{"formula": "SrRuO5", "sg": "P4/nmm", "xc": "r2SCAN", "average volume per atom [Å3/atom]": 15}
{"formula": "BaGa2H2", "sg": "P-3m1", "xc": "PET-OMAD-S (machine-learned potential)", "average volume per atom [Å3/atom]": 17, "expt.": "volume 17.40 Å³/atom (diffraction)"}
{"formula": "SrAg2SnSe4", "sg": "I222", "xc": "r²SCAN+rVV10", "average volume per atom [Å3/atom]": 26}
{"formula": "PuCu2P2", "sg": "P-3m1", "xc": "r2SCAN", "average volume per atom [Å3/atom]": 17}